The Se 3d5/2 XPS peak of magnesium zinc selenide (MgZn7Se8) (#216) was studied in HSE06, where its binding energy with respect to the top of the valence band equals 52.42 eV.
Mg2Cu3Al2 intermetallic (#166) was studied in r²SCAN, where its density of states at the Fermi level equals 0.25 per eV per atom.
Within r²SCAN+rVV10, AgBaBSe3 (#12) is found to have an energy above the convex hull of 52 meV/atom, an atomization energy per atom of 4.20 eV per atom and a volumetric mass density of 5.37 g cm⁻³.
Within r²SCAN, Se substituting for As (site 4 of 4) in In3Ga3As4Sb2 (Pm) (1 in 8) (remark: doubtful) is found to have a substitutional energy of 0.07 eV.
Ti4Nb2Mn intermetallic (#12) was studied in r²SCAN, where its Ti 3d projected DOS at the Fermi level (states/eV per Ti atom) equals 1.13, its Nb 4d projected DOS at the Fermi level (states/eV per Nb atom) equals 0.79 and its Mn 3d projected DOS at the Fermi level (states/eV per Mn atom) equals 0.52.
The (010) facet of Zr5TiZn6 intermetallic (#65) (20.7 Å film) was studied in PBEsol, where its calculated energy band gap equals 0.00 eV.
sodium thallium tungsten chloride (NaTlWCl6) (#163) was studied in r²SCAN+U+rVV10, where its electron DOS mass m_de equals 5.4 m0, its electron effective density of states (Nc) at room temperature equals 3.2e+20 per cm³, its separation between the lowest conduction band and the next one of the same spin equals 0.94 eV, its hole effective mass equals 4.3 m0, its density-of-states mass m_d* for holes equals 4.4 m0 and its hole effective density of states (Nv) at room temperature equals 2.3e+20 per cm³.
Experiment gives Cs2SiF6 (Fm-3m) a refractive index of 1.38 (at 589.3 nm). Within r²SCAN, Cs2SiF6 (#225) is found to have a high-frequency dielectric constant ε_∞ of 1.97, an ionic dielectric constant of 2.91, an index of refraction of 1.40, a birefringence of 0.000, an electronic zero-frequency reflectivity R(0) of 0.028 and an α_el of 10.2 Å³ per formula unit.
cadmium tin oxide (Cd6SnO8) (#225) was studied in r²SCAN, where its CBM effective mass equals 0.20 m0.
amorphous Fe72B15W13 was studied in r²SCAN (remark: a learned potential made the glass; this method failed its lab check), where its lattice component of the thermal conductivity at room temperature equals 0.70 W/(m·K).
The V_Se defect in indium gallium selenide (InGa3Se4) (#186) (site 2b at 1/3 2/3 0.46) was studied in r²SCAN+rVV10 with HSE06 band edges (remark: further charges may be stable), where its emission FWHM at room temperature for hole capture in charge state -1 equals 0.29 eV.
Within r²SCAN+U, plutonium niobium oxide (PuNbO4) (#15) is found to have an EFG V_zz (Nb) of -10.0 ×10²¹ V/m², an EFG asymmetry (Nb) of 0.11, a magnitude of C_Q(Nb) of 77.4 MHz and a maximum niobium nuclear quadrupole resonance (NQR) frequency of 12.9 MHz.
Within r²SCAN, barium niobium tungsten oxide (Ba4Nb2WO12) (#160) is found to have a number of electrons in occupied 5p states per Ba atom of 5.9, an occupied Ba 5p band center relative to the valence band maximum of -10.24 eV, a number of electrons in occupied 4d states per Nb atom of 2.6, an occupied Nb 4d band center relative to the valence band maximum of -3.10 eV, a number of electrons in occupied 5d states per W atom of 3.1 and an occupied W 5d band center relative to the valence band maximum of -4.01 eV.
Within r²SCAN+rVV10 shifted to the HSE06 gap, lead lutetium telluride (PbLu2Te4) (#10) is found to have a calculated absorption onset relative to the band gap of 0.67 eV, an absorption threshold for vertical transitions at α = 10 μm⁻¹ of 2.68 eV, an absorption coefficient at 589 nm from direct transitions of 0.36 per μm and a theoretical maximum power conversion efficiency of a 0.5 μm thick solar cell from direct absorption of 13.8 %.
The F_Te defect in barium yttrium telluride (BaY2Te4) (#62) (site 4c at 0.37 0.25 0.53, in the growth that favours it most) was studied in r²SCAN+rVV10 with HSE06 band edges, where its defect formation energy ΔH_D,q (q = +1, E_F = E_V) equals 0.07 eV and its defect formation energy ΔH_D,q (q = 0, E_F = E_V) equals 1.45 eV.
Within HSE12s, Ti10TaNb intermetallic (#12) is found to have a calculated energy band gap of 0.00 eV.
Within r²SCAN, the (100) surface of Sr2Ir(OH)8 (P21/c) (ending in H (out of OH) over O, H, O (out of OH) and Sr) is found to have an out-of-plane displacement of outer hydrogen atoms (positive away from the slab centre) of 0.25 angstrom.
Gd2Mn2Ni5Cu3 intermetallic (#10) was studied in r²SCAN, where its modulus of elasticity in shear equals 64 GPa and its modulus of elasticity in tension equals 164 GPa.
V3FeAs4 (Pm) was studied in r²SCAN, where its ω_p equals 0.80 eV, its v_F,rms equals 1.17 ×10⁵ m/s, its bulk resistivity × electron mean free path equals 98.1 ×10⁻¹⁶ Ω m², its smallest principal plasma frequency equals 0.72 eV, its maximum Drude plasma frequency equals 0.93 eV and its best-axis ρλ equals 76.8 ×10⁻¹⁶ Ω m².
Within r²SCAN, Ti5Ru3 (P4/mmm) is found to have a ρλ along the worst axis of 47.1 ×10⁻¹⁶ Ω m².
thallium thorium uranium oxide (Tl2ThU3O12) (#166) was studied in r²SCAN, where its valence-band hole effective mass within the ab plane equals 2.4 m0 and its hole effective mass along the c axis equals 4.6 m0.
Within r²SCAN+rVV10, NiAuSn intermetallic (#194) is found to have a net magnetic moment μ of 0.00 μB per atom.
Within HSE06 + SOC, electron carriers in K2H7P3O9 (#2) is found to have a thermopower at 900 K for a doping level of 1e+18 cm⁻³ of -742 uV/K, a thermopower at 900 K for a doping level of 1e+19 cm⁻³ of -543 uV/K, a thermopower at 900 K for a doping level of 1e+20 cm⁻³ of -344 uV/K and a thermopower at 900 K for a doping level of 1e+21 cm⁻³ of -143 uV/K.
LiMgScTeO6 (P1) (pair: Mg Sc) was studied in a learned potential, in random cells that it relaxed and DFT didn't, where its ordering energy ΔE_ord from a machine-learned interatomic potential, in cells optimised with that potential and not with DFT equals 11 meV/atom.